First-principles data

monoclinic MnSi (space group P21/c) by DFT (r2SCAN) -> rigidity modulus 87.6 GPa, tensile modulus 227 GPa, transverse contraction ratio 0.29, density 5.88 g cm⁻³, K 182 GPa, elastic anisotropy index Aᵁ 0.45; vs measured: MnSi (P213): density = 5.9 g/cm³ (given as specific gravity), bulk modulus = 167 GPa (X-ray diffraction in a diamond anvil cell)